## CsLaP4O12 (P21, Z = 2, 293 K, diffraction)
Measured results
unit-cell volume: 584.2 Å³

## Ga3Ir (P42/mnm, Z = 4, powder XRD)
Measured results
unit-cell volume: 274.5 Å³